RbMn2AsTe [I4mm] | HSE06 hybrid DFT | theoretical direct band gap 1.89 eV | theoretical band-gap energy (incl. SOC) 1.75 eV
N6 Si1 Sr7 [#60] | HSE06 hybrid DFT | theoretical direct band gap 2.20 eV | theoretical band-gap energy (incl. SOC) 2.20 eV
CaEuH2Br2 [P4mm] | HSE06 hybrid DFT | theoretical direct band gap 2.83 eV
As1 K3 Se11 Ta2 [#9] | optB86b-vdW | theoretical direct band gap 1.14 eV
Na3U2NpS6 [C2/m] | HSE06 hybrid DFT | theoretical direct band gap 0.53 eV
C<sub>2</sub>H<sub>3</sub>ON<sub>5</sub> [#11] | r²SCAN+rVV10 | theoretical direct band gap 4.09 eV
RbRu(HF2)F4 [P1] | r2SCAN meta-GGA | theoretical direct band gap 0.87 eV
SrAu<sub>2</sub>S<sub>4</sub> (strontium gold sulfide) [#88] | HSE06 hybrid DFT | theoretical direct band gap 1.63 eV | theoretical band-gap energy (incl. SOC) 1.60 eV | theoretical direct band gap with SOC 1.69 eV
Ba<sub>3</sub>Cu<sub>2</sub>O<sub>6</sub> (barium copper oxide) [#139] | HSE06 hybrid DFT | theoretical direct band gap 1.17 eV
SrCe2ZnN4 [Cmcm] | r2SCAN meta-GGA | theoretical direct band gap 1.54 eV
KLiS<sub>5</sub> (potassium lithium sulfide) [#2] | HSE06 hybrid DFT | theoretical direct band gap 0.79 eV | theoretical band-gap energy (incl. SOC) 0.51 eV | theoretical direct band gap with SOC 0.79 eV
Ba2SnVO6 [I4/mmm] | r²SCAN+U | theoretical direct band gap 1.20 eV | theoretical band-gap energy (incl. SOC) 1.20 eV
RbIrTe2 [R-3m] | HSE06 hybrid DFT | theoretical direct band gap 1.68 eV | theoretical band-gap energy (incl. SOC) 1.28 eV | theoretical direct band gap with SOC 1.54 eV
CaCu<sub>2</sub>GaF<sub>8</sub> (calcium copper gallium fluoride) [#12] | HSE06 hybrid DFT | theoretical direct band gap 0.23 eV
NaAs4O6At [P6/mmm] | HSE06 hybrid DFT | theoretical direct band gap 3.77 eV | theoretical band-gap energy (incl. SOC) 3.04 eV | theoretical direct band gap with SOC 3.49 eV
Ca<sub>3</sub>IrN<sub>3</sub> (calcium iridium nitride) [#63] | HSE06 hybrid DFT | theoretical direct band gap 0.42 eV | theoretical band-gap energy (incl. SOC) 0.50 eV | theoretical direct band gap with SOC 0.57 eV
Sr2FePaO6 [Fm-3m] | HSE06 hybrid DFT | theoretical direct band gap 3.67 eV | theoretical band-gap energy (incl. SOC) 3.41 eV
CrTaO<sub>4</sub> (chromium tantalum oxide) [#109] | HSE06 hybrid DFT | theoretical direct band gap 4.04 eV | theoretical band-gap energy (incl. SOC) 4.00 eV [measured: CrTaO4 (alloy, P42/mnm): band gap = 2.82 eV (UV-vis diffuse reflectance)]
Cs<sub>2</sub>RbSmF<sub>6</sub> (cesium rubidium samarium fluoride) [#14] | HSE06 hybrid DFT (remark: 4f levels left out) | theoretical direct band gap 8.41 eV
KNa2AcI6 [R3] | r²SCAN+rVV10 | theoretical direct band gap 4.47 eV | theoretical band-gap energy (incl. SOC) 4.08 eV
TcAlGe (technetium aluminum germanide) [#107] | HSE06 hybrid DFT | theoretical direct band gap 1.64 eV | theoretical band-gap energy (incl. SOC) 0.96 eV
CsBr<sub>4</sub> (cesium bromide) [#14] | HSE06 hybrid DFT | theoretical direct band gap 3.11 eV | theoretical band-gap energy (incl. SOC) 3.03 eV
KRhNpS<sub>3</sub> (potassium rhodium neptunium sulfide) [#63] | r2SCAN meta-GGA | theoretical direct band gap 0.26 eV | theoretical band-gap energy (incl. SOC) 0.11 eV
K3Na3CoBr8 [R-3m] | HSE06 hybrid DFT | theoretical direct band gap 4.06 eV
C<sub>6</sub>H<sub>16</sub>Cl<sub>2</sub>N<sub>2</sub> [#14] | r²SCAN+rVV10 | theoretical direct band gap 6.21 eV
MnCrTi(PO4)3 [R3c] | r²SCAN+U | theoretical direct band gap 2.47 eV
Na2Mn3O7 [P-1] | HSE06 hybrid DFT | theoretical direct band gap 3.46 eV
ZnBe4Te5 [R3m] | HSE06 hybrid DFT | theoretical direct band gap 3.15 eV
Cr1 Fr1 P2 S7 [#5] | r²SCAN+rVV10 | theoretical direct band gap 2.17 eV | theoretical band-gap energy (incl. SOC) 2.14 eV
orthorhombic perovskite CaZrO<sub>3</sub> | r²SCANh | theoretical direct band gap 5.47 eV | crystal density 4.64 g/cm3 | energy relative to the most stable decomposition products -21 meV per atom [measured: density = 4.621 g/cm³ (perovskite type, X-ray cell volume)]
RbSn2B7N7(PF6)F4 [Pc] | HSE06 hybrid DFT | theoretical direct band gap 4.47 eV | crystal density 2.39 g/cm3
F7 Pb1 Sb1 [#2] | HSE06 hybrid DFT | theoretical direct band gap 5.61 eV